monoclinic MgWO4, geometry: r2SCAN by LC-ωPBE => computed minimum direct band gap 10.47 eV [lab value: band gap = 4.95 eV (77 K, excitation threshold of thermally stimulated luminescence)]
B2 ErMg (110)/orthorhombic Ag2BaSnS4 (100) interface by r2SCAN+rVV10 => shortest nearest-neighbour distance across the interface 2.48 Å, interfacial dipole -0.599 eV
Na2Cr2O7 (P-1), (001) surface, ending in Na over Na and 3 O, from the bulk band edges by HSE06 => surface electron affinity 3.8 eV
CsGdHgTe3 (100) (No. 63), against: InP by HSE06, as a correction to r2SCAN+rVV10 (remark: a learned potential puts a cut that couldn't be used 0.06 J/m² lower) => E_vac − E_VBM (HSE06) 3.92 eV, surface electron affinity χ calculated with HSE06 2.18 eV
WRu2Ir (No. 63) by rev-vdW-DF2 => enthalpy of formation -0.2 eV atom⁻¹
NaHg2InS4 (No. 121) by r2SCAN+rVV10 => V/N 26 A^3/atom
C6H8CoO4 (No. 15) by r2SCAN+rVV10 => second-order elastic constant C46 8.5 GPa
HgZnS2 (No. 31), H interstitial defect, defect formation energy minimized over growth conditions by r2SCAN with HSE06 band edges => E_form (EF at midgap) 0.97 eV